- monoclinic C₉H₁₈S₂Te in P2₁: DFT-HSE06 calculated minimum direct energy gap 4.16 eV, calculated band gap in the presence of spin-orbit coupling 4.10 eV, calculated spin-orbit-corrected direct band-gap energy 4.12 eV
- Ag3AlF6 in P21/c: DFT-r2SCAN calculated minimum direct energy gap 1.96 eV
- LiAsF6 in R-3: DFT-HSE06 calculated minimum direct energy gap 8.39 eV
- monoclinic K₂Cu₂ThSe₄ in C2/m: r²SCAN+rVV10 calculated minimum direct energy gap 1.00 eV, calculated band gap in the presence of spin-orbit coupling 0.99 eV
- NaRaSb in P-62m: DFT-HSE06 calculated minimum direct energy gap 1.23 eV, calculated band gap in the presence of spin-orbit coupling 1.09 eV, calculated spin-orbit-corrected direct band-gap energy 1.09 eV
- triclinic C₇H₁₃N₃O₃ in P1̄: r²SCAN+rVV10 calculated minimum direct energy gap 5.22 eV
- triclinic C₂₄H₃₄Cl₂N₄NiO₄P₂S₄ in P1̄: DFT-HSE06 calculated minimum direct energy gap 3.87 eV, calculated band gap in the presence of spin-orbit coupling 3.81 eV
- rhombohedral PbSb₂Te in R3m: DFT-HSE06 calculated minimum direct energy gap 0.59 eV
- Li2PaBr6 in P-31m: DFT-HSE06 calculated minimum direct energy gap 3.33 eV
- orthorhombic RbLiLu₂O₄ in Cmcm: DFT-r2SCAN calculated minimum direct energy gap 4.08 eV
- rhombohedral Rb₃NaMnCl₆ in R3̄m: DFT-HSE06 calculated minimum direct energy gap 5.02 eV
- monoclinic TeSe₂O₆ in P2₁/c: GW (G₀W₀@r²SCAN) calculated minimum direct energy gap 3.45 eV, Z_VBM 0.76, quasiparticle weight at the conduction band minimum 0.80, calculated band gap in the presence of spin-orbit coupling 3.19 eV, calculated spin-orbit-corrected direct band-gap energy 3.32 eV
- tetragonal CuZn₂AlSe₄ in I4̄: DFT-HSE06 calculated minimum direct energy gap 2.20 eV
- CoAsTe in P213: DFT-HSE06 calculated minimum direct energy gap 1.17 eV, calculated band gap in the presence of spin-orbit coupling 0.98 eV, calculated spin-orbit-corrected direct band-gap energy 1.15 eV
- monoclinic SrSeO₃ in P2₁/m: DFT-HSE06 calculated minimum direct energy gap 5.11 eV, calculated band gap in the presence of spin-orbit coupling 5.11 eV
- monoclinic Gd₃SbO₃ in C2/m: DFT-HSE06 calculated minimum direct energy gap 1.13 eV, calculated band gap in the presence of spin-orbit coupling 1.12 eV
- trigonal CsLiMnCl₆ in P312: DFT-HSE06 calculated minimum direct energy gap 2.39 eV
- tetragonal Ag₂BeGeO₄ in I4̄: DFT-HSE06 calculated minimum direct energy gap 2.52 eV, calculated band gap in the presence of spin-orbit coupling 2.16 eV
- monoclinic FrCrF₆ in C2/m: DFT-HSE06 calculated minimum direct energy gap 2.93 eV, calculated band gap in the presence of spin-orbit coupling 2.90 eV
- monoclinic LiTlCdSe₃ in Cm: DFT-HSE06 calculated minimum direct energy gap 1.43 eV, calculated band gap in the presence of spin-orbit coupling 1.30 eV, calculated spin-orbit-corrected direct band-gap energy 1.30 eV
- tetragonal BiIn₂S₄ in P4/nnc: DFT-HSE06 calculated minimum direct energy gap 2.95 eV, calculated band gap in the presence of spin-orbit coupling 2.12 eV, calculated spin-orbit-corrected direct band-gap energy 2.34 eV
- orthorhombic Y₂Te₃ in Fddd: DFT-HSE06 calculated minimum direct energy gap 1.28 eV, ρ_calc 5.29 g/cm^3, energy above the convex hull of competing phases -106 meV/atom
- cubic Au₂Se in Pn3̄m: DFT-HSE06 calculated minimum direct energy gap 2.90 eV, calculated band gap in the presence of spin-orbit coupling 2.62 eV, calculated spin-orbit-corrected direct band-gap energy 2.62 eV
- tetragonal ZrSn₂O₆ in P4₂/mnm: DFT-HSE06 calculated minimum direct energy gap 4.26 eV
- Cs4IO5 in I4: DFT-HSE06 calculated minimum direct energy gap 2.76 eV, calculated band gap in the presence of spin-orbit coupling 1.57 eV
- cubic MoF₆: DFT-HSE06 calculated minimum direct energy gap 6.18 eV, calculated band gap in the presence of spin-orbit coupling 6.03 eV
- tetragonal AgIn₃P₂Se₂ in P4̄m2: DFT-HSE06 calculated minimum direct energy gap 0.94 eV
- tetragonal Sr₂CuScO₃Se in P4/nmm: DFT-HSE06 calculated minimum direct energy gap 2.78 eV, calculated band gap in the presence of spin-orbit coupling 2.70 eV [observed: band gap 2.95 eV (powder, diffuse reflectance)]
- jeppeite (K₂Ti₆O₁₃), on the r2SCAN structure: an optimally tuned hybrid calculated minimum direct energy gap 4.88 eV [observed: band gap 3.5 eV (powder)]
- orthorhombic LiAl₂PN₄ in Pmn2₁: DFT-HSE06 calculated minimum direct energy gap 6.14 eV, ρ_calc 3.12 g/cm^3, energy above the convex hull of competing phases -22 meV/atom
- AcMgIO6 in P312: DFT-HSE06 calculated minimum direct energy gap 4.69 eV, calculated band gap in the presence of spin-orbit coupling 4.49 eV, calculated spin-orbit-corrected direct band-gap energy 4.61 eV
- rhombohedral Sr₃As₄O₁₂Br₂ in R3̄: r²SCAN+rVV10 calculated minimum direct energy gap 3.89 eV